compound  theory  AFQMC bulk modulus [GPa]  volume from auxiliary-field quantum Monte Carlo [Å³/atom]  volume correction ΔV/V from AFQMC [%]  measured
ReO3-type calcium zirconium hexafluoride  AFQMC on the volume (with the RPA's size correction)  62  19.31  -0.6  bulk modulus 37 GPa (300 K)